Ba₃Fe₂IrO₉ in No. 164 by HSE06 -> largest absolute integrated magnetization in any Fe atomic sphere 3.88 μ_B, largest absolute integrated magnetization in any Ir atomic sphere 1.25 μ_B, largest absolute integrated magnetization in any O atomic sphere 0.23 μ_B
Mn₂O₃F in No. 63 by HSE06 -> largest absolute integrated magnetization in any Mn atomic sphere 3.35 μ_B
C₃H₁₂CuN₂O₉S in No. 2 by HSE06 -> largest absolute integrated magnetization in any Cu atomic sphere 0.79 μ_B
cobalt(III) phosphate in No. 20 by HSE06 -> largest absolute integrated magnetization in any Co atomic sphere 2.98 μ_B, largest absolute integrated magnetization in any O atomic sphere 0.13 μ_B; vs experiment: CoPO4 (Pnma): ordered moment = 3.1 μB (for Co, neutron powder diffraction)
LiCrW₂O₈ in No. 15 by HSE06 -> largest absolute integrated magnetization in any Cr atomic sphere 2.43 μ_B
Sr₃CaMn₃TiO₁₂ in No. 28 by HSE06 -> largest absolute integrated magnetization in any Mn atomic sphere 2.56 μ_B
Ba₂SrBiO₆ in No. 163 by HSE06 -> largest absolute integrated magnetization in any O atomic sphere 0.17 μ_B
Eu₃Mn₂CmO₈ in No. 38 by HSE06 -> largest absolute integrated magnetization in any Eu atomic sphere 6.41 μ_B, largest absolute local magnetic moment on Cm (within atomic spheres) 6.35 μ_B, largest absolute integrated magnetization in any Mn atomic sphere 3.36 μ_B, largest absolute integrated magnetization in any O atomic sphere 0.13 μ_B